Calculated properties

orthorhombic Mo-Pt compound MoPt2 (Immm, orthorhombic); r2SCAN meta-GGA; density: 17.81 g/cm³; energy above competing phases: -70 meV/atom; cohesive energy: 6.03 eV/atom; states at Fermi level: 0.60 per eV per atom
monoclinic Ba2Mn2P2N (C2/m, monoclinic); r2SCAN meta-GGA; mean Bader basin volume (Ba): 25.8 Å³; mean Bader basin volume (Mn): 12.6 Å³; mean Bader basin volume (P): 28.6 Å³; mean Bader basin volume (N): 15.4 Å³
orthorhombic potassium chromium sulfide K3CrS4 (Fmm2, orthorhombic); HSE06 hybrid DFT; calculated least direct gap: 1.19 eV
tetragonal V-Mo compound VMo2 (I4/mmm, tetragonal); r2SCAN meta-GGA; formation energy: -0.1 eV per atom
tetragonal Ca-Au-Sn compound CaAu6Sn2 (P4/mmm, tetragonal); r2SCAN meta-GGA; width of hyperbolic range: 0.00 eV; mean interband ε2 from 800 to 2500 nm: 38
monoclinic Cr2(PO4)(P2O7) (Cc, monoclinic); HSE06 hybrid DFT (remark: the magnetic order is undecided); magnetic moment: 0.3 μB per atom
BaCaZnSb2 (Cmc21); PBE0; calculated smallest direct gap: 1.413 eV
CaFe3Ti4O12 (Im-3); HSE06 hybrid DFT; calculated band gap: 2.0 eV
tetragonal Mg-Rh compound Mg2Rh (I4/mmm, tetragonal); r2SCAN meta-GGA; mean Bader charge (Mg): 1.47 e; mean Bader charge (Rh): -2.94 e
Li2CdSiS4 (Pmn21), N on S's site, site 2a at 0 0.69 0.34; DD-RSH-CAM; transition level above valence band (0/-1): 1.94 eV; transition level below conduction band (0/-1): 2.83 eV
orthorhombic scandium(III) telluride (Immm, orthorhombic); r2SCAN+rVV10; volume: 30 Å³ per atom; vs measured: Sc2Te3 (Fddd): volume = 29.41 Å³/atom (298 K, diffraction)
monoclinic C5H11GdO8 (P21/m, monoclinic); r2SCAN+rVV10; mean spins with what they induce (Gd): 7 μB